Calculated properties

Formula & Symmetry & Case & Functional & Remark & Result & observed \\
\hline
RbH2I3O9 & P1 & - & DFT-r2SCAN & - & electrons per atom (filled shells, Rb 4p) 6.0; band centre from the valence band top (filled shells, Rb 4p) -8.25 eV; electrons per atom (filled shells, H 1s) 0.3; band centre from the valence band top (filled shells, H 1s) -6.53 eV; electrons per atom (filled shells, I 5p) 2.3; band centre from the valence band top (filled shells, I 5p) -4.95 eV & - \\
zinc blende Ge$_{0.5}$Si$_{0.5}$(211) surface & - & - & r2SCAN+rVV10 & - & surface energy 1.54 J/m2 & - \\
V3WIr4 & Cmmm & - & DFT-r2SCAN & - & mean Bader basin volume (V) 9.0 Å³; mean Bader basin volume (W) 13.6 Å³; mean Bader basin volume (Ir) 17.8 Å³ & - \\
Co$_2$NbSc$_2$ & Immm & - & DFT-r2SCAN & - & resistivity times mean free path along worst axis 36.5 ×10⁻¹⁶ Ω m² & - \\
a-Si$_{0.74}$P$_{0.11}$B$_{0.08}$Al$_{0.07}$O$_x$ & - & - & r2SCAN+rVV10 & a learned potential made the glass & density 2.278 g/cm³; Young's modulus 63.084 GPa; mean coordination of the cations 3.935; mean bond length 1.606 Å; formation energy -2.856 eV/atom & - \\
Ni$_{13}$Fe$_3$ & P-6m2 & Au dopant on a Ni site (next to 12 Ni), sublattice concentration 1/39 & DFT-r2SCAN & doubtful: it includes the strain energy of another functional's geometry & substitution energy 0.48 eV & - \\
MnAgTl$_2$Cl$_6$ & I4/m & - & r2SCAN+U+rVV10 & - & mean Bader basin volume (Tl) 30.5 Å³; mean Bader basin volume (Ag) 16.4 Å³; mean Bader basin volume (Mn) 9.9 Å³; mean Bader basin volume (Cl) 26.8 Å³ & - \\
Zr3Re3OsBe2 & P4322 & - & DFT-r2SCAN & - & volume 15.9 Å³/atom & - \\
BiAg$_3$F$_8$ & P2 & - & DFT-r2SCAN & - & log moment slope with log volume 0.03; hydrostatic bulk modulus 19.9 GPa & - \\
BaIr2BP & I4mm & - & DFT-r2SCAN & - & volume 18.7 Å³/atom & - \\
AgY$_2$Se & R-3m & - & r2SCAN+rVV10 & - & unscreened plasma energy of free electrons 3.32 eV; least unscreened plasma energy over polarisations 3.06 eV; lowest plasmon 12.59 eV; sunlight absorbed by an opaque piece 50 %; daylight through a 10 nm film 49 %; width of hyperbolic range 0.00 eV & - \\
Mn3Ir & P63/mmc & - & DFT-r2SCAN & - & log moment slope with log volume 0.65; hydrostatic bulk modulus 134 GPa & - \\
Zr$_2$HfN$_4$ & Pnma & - & DFT-r2SCAN & - & density 8.16 g/cm³; cohesive energy 7.09 eV/atom & - \\
CsVO$_5$P & P2$_1$2$_1$2$_1$ & - & r2SCAN+U & - & volume 17.4 Å³/atom & volume = 17.18 Å³/atom (296 K, diffraction) \\
cubic niobium carbide & - & Na dopant on a Nb site, sublattice concentration 1/16 & DFT-HSE06 & - & substitution energy 4.57 eV & - \\
film of In(001) on BaS(100), lattice match 2 & - & - & r2SCAN+rVV10 with HSE06 band edges & this method failed a lab check: a barrier's change between two metals on one substrate & electron barrier 0.411 eV; hole barrier 2.65 eV & - \\
CuFe$_2$Ti$_3$ & P4/mmm & - & DFT-r2SCAN & - & nearest neighbours (Ti–Fe) 2.55 Å; nearest neighbours (Ti–Cu) 2.66 Å & - \\
V$_4$MgSe$_8$ & F-43m & - & DFT-r2SCAN & - & magnetic moment 0.46 μB/atom & - \\
10H-silicon carbide & P3m1 & at a pressure of 8 GPa & DFT-PBEsol & - & lowest optical phonon at the zone centre (negative if imaginary) 89.93 cm⁻¹; mean electronic relative permittivity 7.106; long-wavelength refractive index (mean over directions) 2.666; birefringence (extraordinary less ordinary index) 0.053 & SiC (moissanite, P63mc) at ambient pressure: size of the birefringence = 0.043 (synthetic); SiC (phase not stated) at ambient pressure: refractive index = 2.68 (average index); SiC (α) at ambient pressure: electronic permittivity = 6.7 (from n squared) \\
InCrTi$_2$ & P4/mmm & - & DFT-r2SCAN & - & field gradient Vzz (Ti) 0.83 ×10²¹ V/m²; field gradient's asymmetry (Ti) 0.00; quadrupole coupling size (Ti) 4.95 MHz; highest NQR line (Ti) 1.06 MHz; field gradient Vzz (Cr) 4.92 ×10²¹ V/m²; field gradient's asymmetry (Cr) 0.00 & - \\
Rb2VCl4F2 & C2/m & - & r2SCAN+U+rVV10 & - & formation energy -2.26 eV/atom & - \\
InPO4·H2O & P-1 & - & DFT-r2SCAN & - & electron effective mass 0.47 m_e & - \\
Pd$_2$Y$_2$Si & C2/c & - & DFT-r2SCAN & - & elastic constant (C46) 7.7 GPa & - \\
YS$_3$H$_3$ & P6$_3$/m & - & DFT-r2SCAN & - & energy above hull 17 meV/atom; cohesive energy 3.81 eV/atom; density 2.81 g/cm³ & - \\